The measured electron affinity of barium (Ba) is 0.14 eV. The electron affinity of lanthanum (La) is 0.56 eV. Cerium (Ce)'s electron affinity is 0.60 eV. The electron affinity of praseodymium (Pr) is 0.11 eV. In the gas phase, neodymium (Nd) has an electron affinity of 0.097 eV as a free atom. The electron affinity of the europium (Eu) atom is 0.12 eV.